With r²SCAN, we obtain for MgF2 in I41/amd, tetragonal a magnesium electric field gradient (Vzz) of 0.26 ×10²¹ V/m², a η of the EFG at Mg of 0.00, an abs(CQ) for Mg of 1.25 MHz, a highest pure quadrupole resonance frequency of magnesium of 0.374 MHz, a fluorine electric field gradient (Vzz) of -4.23 ×10²¹ V/m² and a η of the EFG at F of 0.59. When MgF2 (P42/mnm) is measured, the field gradient asymmetry is 0.32 (for Mg, at the Mg site, by nuclear magnetic resonance, on a powder) and the quadrupole coupling is 3.51 MHz (for Mg, for ²⁵Mg, by nuclear magnetic resonance, on a powder).
With r²SCAN, we obtain for HfTaC2 in R-3m a bulk elastic modulus of 294 GPa.
With r²SCAN, we obtain for Ce3PdPt2TlPb2 in Amm2, orthorhombic an E_f of -0.89 eV per atom.
With HSE06, we obtain for Mn2Al3Si3O11(OH)3 in P21/m, monoclinic an elastic constant C33 of 277 GPa, an elastic constant C44 of 63.9 GPa and an elastic constant C66 of 92.2 GPa.
With GGA-PBEsol, we obtain for HfNiCuIn in F-43m an electronic density of states near the Fermi level (within about 0.2 eV) of 0.416 states/eV per atom, a ⟨vF⟩ of 4.401 10⁵ m/s, a modulus of rigidity (Hill average) of 58.96 GPa, a Young's modulus (Voigt–Reuss–Hill average) of 156.6 GPa, an elastic constant C11 of 195.7 GPa and an elastic constant C12 of 129.6 GPa.
With HSE06, we obtain for the point defect V(Lu) in scheelite LuNbO4 (remark: further charges may be stable) a (-/3-) transition level above the valence band of 1.37 eV and a (-/3-) transition level below the conduction band of 3.98 eV.
Calculations on CaPu2F7 in R-3m, rhombohedral with r2SCAN+U yield a calculated energy gap of 0.00 eV.
Calculations on TiCoGe in P63/mmc, hexagonal with r²SCAN yield a V/N of 13.2 Å3/atom.
With GGA-PBEsol, we obtain for MnRh4 in I4/m, tetragonal (remark: not the ground state) a polycrystalline transverse sound velocity of 3.482 km/s and an elastic Debye temperature θD of 486.7 K.
With HSE06+D3, we obtain for ScIrSeS2 in Pnma a calculated direct gap Eg^dir of 1.81 eV and a density of 7.26 g/cc.
Calculations on Y4Rh4Ga in C2/m, monoclinic with r²SCAN yield a spectral width of the hyperbolic regime of 0.00 eV and an avg. Im ε_inter for λ from 800 to 2500 nm of 36.
With r2SCAN+rVV10, we obtain for a monoclinic HfO2 (11-1)/tetragonal InGaSb2 (100) [zincblende (110)] junction a work of separation per unit area of 0.440 J/m2, a shortest distance across the interface of 1.92 Å and an interface dipole potential of 0.101 eV.
Calculations on MgAl2(PO4)3 in Cc, monoclinic with r²SCAN yield a number of 3p electrons per aluminum atom in filled states of 0.7, an Al 3p-band center vs. EF (occupied states) of -4.63 eV, a number of 3p electrons per phosphorus atom in filled states of 1.0, a P 3p-band center vs. EF (occupied states) of -5.07 eV, a number of 2p electrons per oxygen atom in filled states of 5.1 and an O 2p-band center vs. EF (occupied states) of -2.75 eV.
Calculations on gamma-In2Se3 in P61, hexagonal with r2SCAN+rVV10 yield a V/N of 28.9 Å3/atom. In experiments on it, the volume is 28.22 Å³/atom (diffraction).
With r²SCAN, we obtain for aragonite-type NdBO3 an rms displacement of O along the a axis at 298 K of 0.094 Å, an O rms displacement from equilibrium along b, ⟨u_b²⟩^(1/2), at 298 K of 0.083 Å and an rms vibrational amplitude of oxygen in the c direction at 298 K of 0.083 Å.
Calculations on Ag4CdCl8 in R-3, rhombohedral with HSE06 yield a calculated energy gap for one spin direction of 3.18 eV.
With r2SCAN+rVV10, we obtain for NaInThBr6 in P-31c an average QTAIM charge of Na of 0.87 e, an average QTAIM charge of In of 0.79 e, an average QTAIM charge of Th of 2.46 e and an average QTAIM charge of Br of -0.69 e.
Calculations on Sr3TaO6 in C2/m, monoclinic with r²SCAN yield a Curie point Tc of 101 K, a mean-field ordering temperature of 166 K, a Curie–Weiss temperature of 166 K and a magnon bandwidth W of 308 meV.
Calculations on CsCd5Cl11 in C2/m with r2SCAN+rVV10 yield an average electron effective mass of 0.44 m₀.
With r²SCAN, we obtain for Pt4Pd6LiNi in I4/mmm a frequency of the lowest Γ-point optical mode (negative values denote imaginary frequencies) of 60.60 cm-1.
With r²SCAN, we obtain for ScNb2Rh9 in P4/mmm, tetragonal an ε2 at 3 eV excluding the intraband (Drude) term of 37 and an ε2 at 5 eV excluding the intraband (Drude) term of 8.6.
With r2SCAN+rVV10, we obtain for Ra2AgBr6 in P21/c, monoclinic a silver electric field gradient (Vzz) of -5.33 ×10²¹ V/m², a η of the EFG at Ag of 0.15, a radium electric field gradient (Vzz) of 7.72 ×10²¹ V/m² and a η of the EFG at Ra of 0.72.
With r2SCAN+rVV10, we obtain for a-Si–Al–Sr–O–N (22.9 at.% Si, 13 at.% Al, 3.5 at.% Sr, 44.2 at.% O and 16.4 at.% N) (remark: a learned potential made the glass) a harmonic vibrational heat capacity per unit mass at 100 K of 0.226 kJ/(kg K), a harmonic vibrational heat capacity per unit mass at 150 K of 0.369 kJ/(kg K), a harmonic vibrational heat capacity per unit mass at 200 K of 0.493 kJ/(kg K), a harmonic vibrational heat capacity per unit mass at 250 K of 0.598 kJ/(kg K), a harmonic vibrational heat capacity per unit mass at 300 K of 0.684 kJ/(kg K) and a harmonic vibrational heat capacity per unit mass at 400 K of 0.812 kJ/(kg K).
With r2SCAN+rVV10 and r2SCAN, we obtain for ZnGeSe2 in P3m1, trigonal a highest electromechanical coupling k² in the thickness-shear mode of 5.6 %, a maximum effective transverse piezoelectric stress constant of a clamped thin film of 0.73 C/m² and a maximum thin-film energy harvesting figure of merit of 2.1 GPa.